Calculated properties

Within r²SCAN, orthorhombic CrLiNaO4 (space group Cmcm, No. 63) is found to have a volume per atom of 12.0 Å³/atom.

cristobalite-type AsBO4 was studied in r²SCAN, where its volume per atom equals 11.4 Å³/atom. In the lab, AsBO4 (I-4) shows a volume of 11.26 Å³/atom (diffraction).

Within PBEsol, Sr3Ca3P2N2 (space group R32) is found to have a volume per atom of 22.6 Å³/atom.

Within r²SCAN, orthorhombic F6LaLu (space group Pmn21, No. 31) is found to have a volume per atom of 13.2 Å³/atom.

monoclinic Hg3S2Se (space group C2, No. 5) was studied in r2SCAN+D4, where its volume per atom equals 25.2 Å³/atom.

Within PBEsol, Rb3TaO8 (space group I-42m) is found to have a volume per atom of 16.5 Å³/atom. Experimentally, Rb3TaO8 (I-42m) has a volume of 16.76 Å³/atom (diffraction).

tetragonal B2CLuNi2 (space group I4/mmm, No. 139) was studied in r²SCAN, where its volume per atom equals 10.4 Å³/atom.

Within PBEsol, K2CuP (space group Cmcm) is found to have a volume per atom of 25.4 Å³/atom.

Within r²SCAN, half-Heusler HfIrSb (space group F-43m, No. 216) is found to have a volume per atom of 20.8 Å³/atom.

Within r²SCAN, monoclinic Cr2O8UW (space group P2, No. 3) is found to have a volume per atom of 11.3 Å³/atom.

tetragonal Ca2NPbPr (space group P4/mmm, No. 123) was studied in PBE, where its volume per atom equals 24.7 Å³/atom.

Within LDA, ZnGeN2 (space group R3m) is found to have a volume per atom of 11.4 Å³/atom. Experimentally, ZnGeN2 (Pna21) has a volume of 11.40 Å³/atom (diffraction).

Within PBE, tetragonal LiRuSn4 (space group I4/mcm, No. 140) is found to have a volume per atom of 21.2 Å³/atom. As measured, it has a volume of 20.43 Å³/atom (diffraction).

orthorhombic Cl2Co2O (space group Fddd, No. 70) was studied in r2SCAN+U, where its volume per atom equals 16.4 Å³/atom.

hexagonal CaLi2 (space group P6222, No. 180) was studied in r²SCAN, where its volume per atom equals 28.9 Å³/atom. Experiment gives CaLi2 (Fd-3m) a volume of 28.94 Å³/atom (diffraction).

Within r²SCAN, LiMnBO3 (space group P-6) is found to have a volume per atom of 10.0 Å³/atom. Measurements on it find a volume of 10.11 Å³/atom (diffraction).